[SevenNet-0 (machine-learned potential)] sodium gallate [I-42d], (110) face, 7.3 Å slab: surface energy σ = 1.0 J/m²
[r2SCAN meta-GGA] Pd3B on AlSb(001): interfacial energy γ = -0.27 J/m²
[r2SCAN with HSE06 band edges] yttrium scandium nitride YSc2N3 [P-3m1], point defect Mg_Sc: acceptor ionization energy (0/-1) = 0.00 eV, trap depth Ec − Et (0/-1) = 0.91 eV
[r2SCAN+U] layered lithium chromium oxide: frequency of the highest phonon mode = 691 1/cm, DOS-weighted average phonon frequency ωav = 401 1/cm, Debye temperature from the first moment of the phonon density of states = 770 K, largest gap in the vibrational density of states (VDOS) = 0 1/cm, energy of zero-point lattice vibrations = 74.6 meV per atom, specific isochoric heat capacity cv at T = 298 K = 0.801 J/(g K)
[r2SCAN shifted to the HSE06 gap] bismuth gold sulfide BiAu5S4 [P-1]: calculated blueshift of the absorption onset from the bandgap = 0.30 eV, direct absorption edge (α = 10 μm⁻¹) = 1.79 eV, linear absorption coefficient (direct transitions, 589 nm) = 17 per μm, ideal solar conversion efficiency of a 0.5 micron thick PV cell without phonon-assisted absorption = 16.4 %
[r2SCAN+D4] silver bismuth oxide AgBiO2 [P21/m]: area-normalized exfoliation energy = 32.32 meV Å⁻²
[r2SCAN meta-GGA] Ti-Pt-Ga compound TiPt3Ga [C2/c]: formation energy from the elements = -0.8 eV per atom
[r2SCAN meta-GGA] LaGe [Cmcm], (010) surface: work function φ = 2.3 eV
[r2SCAN meta-GGA] potassium copper aluminum telluride K2CuAl3Te6 [C2/c]: volumetric mass density = 4.13 g/cm^3, signed distance to the hull of all other phases (positive above) = -2 meV per atom, cohesive energy = 3.29 eV per atom
[r2SCAN meta-GGA] Nb2Al [P42/mnm] (remark: without LO-TO splitting): highest optical phonon frequency at Γ = 395 1/cm
[r2SCAN meta-GGA] Ni-Al compound Ni3Al2 [P4/mmm]: magnetic polarization J = 0.047 T, DOS spin polarization at EF = -23 %
[r2SCAN+rVV10] Ba2H2Se [P-3m1]: specific isochoric heat capacity cv at T = 298 K = 0.268 J/(g K)
[r2SCAN meta-GGA] La3NaSiS7 [P63]: energy separation ΔE to the next valence band = 0.00 eV
[r2SCAN+U] rubidium chromium vanadium oxide RbCrV2O7 [P2/c]: formation energy from the elements = -2.4 eV per atom
[r2SCAN meta-GGA] Zr16Bi15AsO56 [R-3m]: net magnetization = 0.0 μB per atom
[MACE-MPA-0 (machine-learned potential)] Sn-Pt-Ni compound Sn3PtNi12 [P4/mmm]: compression modulus = 177 GPa
[vdW-DF3-opt2] gray As [R-3m], +1% uniaxial strain along [1-100]: atomic volume = 22 Å³/atom [measured: unstrained As (R-3m): volume = 21.52 Å³/atom (299 K, diffraction)]
[HSE06 hybrid DFT] potassium pyrosulfate [C2/c]: electronic dielectric constant = 2.22, refractive index (RI) = 1.49, birefringence = 0.037, sub-gap reflectivity R = 0.039, electronic part of the polarisability (αel) = 11.3 Å³ per formula unit
[r2SCAN+rVV10] Fm-3m GeTe(100) on P-3m1 TiS2(0001): d_min (film–substrate) = 2.50 Å
[HSE06 hybrid DFT] cesium potassium lithium chloride CsK2LiCl4 [Cmcm]: calculated Eg (direct) = 6.47 eV, calculated fundamental gap including spin–orbit effects = 6.45 eV
[r2SCAN meta-GGA] Zr-Ni-Ru compound Zr3Ni2Ru [P4/mmm], 99Ru Mössbauer resonance: isomeric shift of ruthenium referred to Ru metal = 0.02 mm/s, nuclear quadrupole coupling constant of ruthenium = 0.03 mm/s, EFG Vzz (Ru) = 0.41 ×10²¹ V/m², Ru-site field-gradient asymmetry parameter = 0.00
[r2SCAN meta-GGA] MnZn4OS4 [Cm]: first-neighbor distance r(Zn–O) = 1.98 Å, first-neighbor distance r(Zn–S) = 2.32 Å, first-neighbor distance r(Mn–S) = 2.36 Å
[HSE06 hybrid DFT] titanium gallium nitride Ti3GaN [P4/mbm], (101) face, 13.5 Å slab: N(E) within ~0.2 eV of EF = 0.524 states/eV per atom
[r2SCAN+rVV10] cesium zinc thallium antimonide CsZn2TlSb2 [P-3m1]: calculated Eg (direct) = 0.81 eV, calculated fundamental gap including spin–orbit effects = 0.38 eV